Simulation summary

[PBEsol+DMFT] TiTa₂Al₂ intermetallic in P4/mbm, lattice parameters set to TiMo₂Al₂ values: largest long-lived d-shell local moment in the paramagnetic state = 0.125 μB, largest instantaneous d-electron local moment = 1.595 μB, quasiparticle mass enhancement = 1.058
[r2SCAN] K2Li2ZrSe4 in C2/m: lowest q = 0 optical phonon frequency ν_opt (minus sign if imaginary) = 61.72 cm-1
[r2SCAN+U+rVV10] francium bismuth manganese chloride (FrBiMnCl₆) in P312: distance to the convex hull = 38 meV/atom, crystallographic density Dx = 3.67 g cm⁻³, formation energy per atom including spin-orbit coupling = -1.511 eV atom⁻¹
[HSE06] beta-Ti₄Bi₂O₁₁, -0.5% strain applied along the [010] axis: maximum distance from Ti to its first-shell neighbors = 2.281 angstrom, mean strain normal to the load axis = 0.207 %
[HSE12s] Mn₄Pt₄Ni intermetallic in I4/mmm (remark: not the ground state): magnetic moment per atom = 2.1 μB per atom
[r2SCAN] rock-salt AgCl in Fm-3m: a-axis length = 5.545 angstrom, crystallographic density Dx = 5.584 g cm⁻³, ⟨dNN⟩ = 2.772 angstrom, average distance d_avg from Cl to the 6 nearest atoms = 2.772 angstrom [observed: a = 5.55 Å, density = 5.56 g/cm³ (cerargyrite, given as specific gravity)]
[PBEsol] PdCu₂Sn₄ intermetallic in R-3m, (10-11) surface, 3.7 Å thick film: surface energy = 0.7 J m-2
[r2SCAN] Ag4O3 in C2/c: Ag 4d PDOS per atom integrated over occupied states = 9.6, centre of gravity of the occupied Ag 4d states with respect to the Fermi energy = -3.90 eV, O 2p PDOS per atom integrated over occupied states = 5.0, centre of gravity of the occupied O 2p states with respect to the Fermi energy = -4.32 eV
[r2SCAN+rVV10] Au₂Cs₆HCl₃ in C2/m: distance to the convex hull = 70 meV/atom, atomisation energy per atom = 2.80 eV atom⁻¹, crystallographic density Dx = 4.34 g cm⁻³, formation energy per atom including spin-orbit coupling = -1.236 eV atom⁻¹
[derived from AMSET without the carriers' screening of phonons (r2SCAN's bands fitted to HSE06's, with spin-orbit coupling), and from the phonons' Boltzmann equation (r2SCAN+rVV10)] cadmium indium selenide (CdIn₂Se₄) in I-42m: peak p-type ZT at 600 K with the lattice thermal conductivity scaled from 300 K = 0.21
[HSE06] silver lead aluminum telluride (AgPbAlTe₃) in Cm: crystallographic density Dx = 5.737 g cm⁻³, ⟨dNN⟩ = 2.728 angstrom, a-axis length = 14.27 angstrom, lattice parameter b = 4.400 angstrom, lattice constant c = 7.173 angstrom, angle β between the conventional lattice vectors a and c = 111.3 degrees
[HSE06] Zn₂TeO₃F₂ in Pnma: calculated smallest valence-to-conduction band separation at the same k-point = 5.41 eV, calculated energy gap including spin-orbit interaction = 5.37 eV, calculated smallest direct gap including spin–orbit coupling (SOC) = 5.37 eV
[r2SCAN+rVV10] C₁₀H₁₈CaCl₂F₂N₂O₄ in P2₁: C 2p PDOS per atom integrated over occupied states = 2.6, band center ε_2p − E_VBM of occupied C states = -4.68 eV, O 2p PDOS per atom integrated over occupied states = 4.9, band center ε_2p − E_VBM of occupied O states = -3.25 eV, N 2p PDOS per atom integrated over occupied states = 3.7, band center ε_2p − E_VBM of occupied N states = -4.74 eV
[r2SCAN + spin-orbit coupling] AlAgGeSe₄ in I-4: relaxation-time-normalized electrical conductivity of the undoped crystal parallel to the a axis at 900 K = 0.00015 ×10¹⁸ per Ω m s, intrinsic c-axis conductivity normalised by the relaxation time τ at 900 K = 0.00018 ×10¹⁸ per Ω m s
[r2SCAN] Zr₄IrCu intermetallic in Cmmm: Zr 4d PDOS per atom integrated over occupied states = 3.1, centre of gravity of the occupied Zr 4d states with respect to the Fermi energy = -1.87 eV, Ir 5d PDOS per atom integrated over occupied states = 8.0, centre of gravity of the occupied Ir 5d states with respect to the Fermi energy = -3.34 eV, Cu 3d PDOS per atom integrated over occupied states = 9.7, centre of gravity of the occupied Cu 3d states with respect to the Fermi energy = -3.43 eV
[r2SCAN] barium lanthanum cobalt arsenide (BaLaCo₄As₄) in P4/mmm: electric field gradient Vzz at Ba = -7.52 ×10²¹ V/m², Ba quadrupolar asymmetry parameter ηQ = 0.00, magnitude of CQ(Ba) = 42.9 MHz, highest NQR transition frequency for Ba = 21.5 MHz, electric field gradient Vzz at La = -2.18 ×10²¹ V/m², La quadrupolar asymmetry parameter ηQ = 0.00
[r2SCAN] ScRh₅Zn₄ intermetallic in P4/mmm: ρλ figure of merit along the worst transport axis = 13.8 ×10⁻¹⁶ Ω m²
[PBEsol] aluminum tantalum selenide (AlTaSe₄) in P2/c: crystallographic density Dx = 6.713 g cm⁻³, ⟨dNN⟩ = 2.493 angstrom, a-axis length = 5.680 angstrom, lattice parameter b = 7.284 angstrom, lattice constant c = 6.269 angstrom, angle β between the conventional lattice vectors a and c = 92.48 degrees
[r2SCAN] L12 TiPd3 in Pm-3m, +2% biaxial strain in the (001) plane: lowest q = 0 optical phonon frequency ν_opt (minus sign if imaginary) = 116.6 cm-1
[r2SCAN] CuB4O7 in Cmcm, (110) surface, ending in BO over 3 O: onset of empty surface states below the bulk CB edge = 0.39 eV, scalar surface stress ½ Tr f (positive if tensile) = 1.0 N/m
[SevenNet-l3i5 (machine-learned potential)] MgBa₂N₆Si₆O₆ in R-3: cell volume per atom = 14 Å³ per atom
[r2SCAN] Hf₅CuSn₃ intermetallic in P6₃/mcm: real part of the dielectric function at 633 nm = 5.4, dielectric loss factor ε″ at 633 nm wavelength = 15
[phonons alone in r2SCAN, at 300 K] ruthenium silicide (RuSi₂) in P4/mmm, spin-orbit: if heavy: ρph(300 K) = 26.04 μΩ·cm, electron MFP at 300 K (r²SCAN, incl. SOC correction if any) = 9.5 nm
[r2SCAN] scandium nickel rhodium phosphide (Sc₂Ni₂Rh₄P) in I4/mmm: cell volume per atom = 14 Å³ per atom
[r2SCAN] scandium platinum telluride (Sc₅Pt₂Te₂) in Cmce: formation energy per atom = -1.3 eV atom⁻¹
[r2SCAN+U] strontium nickel iridium oxide (Sr₃NiIrO₆) in R-3c: mean phonon frequency ⟨ω⟩ for Sr atoms = 144 cm-1, mean phonon frequency ⟨ω⟩ for Ni atoms = 153 cm-1, mean phonon frequency ⟨ω⟩ for Ir atoms = 195 cm-1, mean phonon frequency ⟨ω⟩ for O atoms = 383 cm-1
[r2SCAN] praseodymium osmium silicide (PrOs₂Si₂) in I4/mmm: σ_abs/V for a small spherical nanoparticle in water at λ = 400–700 nm = 18 μm²/μm³, σ_abs/V for a small spherical nanoparticle in water at λ = 700–1350 nm = 9.1 μm²/μm³
[r2SCAN] Ba2BiTaO6 in C2/m (remark: without LO-TO splitting): highest optical phonon frequency at Γ = 774 cm-1
[r2SCAN+rVV10] C₈H₈Cl₂CuNO₂ in P-1: distance to the convex hull = 184 meV/atom, atomisation energy per atom = 4.79 eV atom⁻¹, crystallographic density Dx = 1.98 g cm⁻³
[r2SCAN] calcium nickel rhodium antimonide (Ca₂NiRh₄Sb₃) in P-4m2: g(EF) = 0.60 per eV per atom
[HSE06] Sr₂AsBr in R-3m: calculated lowest direct band-gap energy E_dir = 2.067 eV
[r2SCAN+rVV10] Tl2PdCl4 in P4/mmm: band center ε_3p − E_VBM of occupied Cl states = -3.02 eV